Simulation summary

Calculations on tephroite (manganese orthosilicate) with DFT-LDA yield a Mn spin magnetic moment ms of 4.00 μ_B. Measurements on it find an ordered moment of 5 μB (orthorhombic, for Mn, 4.2 K).
With r2SCAN+D4, we obtain for MnGeAs2 in I-42d a Mn spin magnetic moment ms of 4.06 μ_B.
Calculations on Mn₂Mo₃O₈ in P6₃mc with revTPSS yield a Mn spin magnetic moment ms of 3.94 μ_B and a Mo spin magnetic moment ms of 0.01 μ_B. Measurements on it find an ordered moment of 4.2 μB (for Mn, with the two Mn sites' moments constrained to be equal, at 2 K, by neutron diffraction, on a powder).
With BLYP, we obtain for olivine lithium manganese phosphate a Mn spin magnetic moment ms of 4.15 μ_B. Experiment gives it an ordered moment of 4.29 μB (for Mn).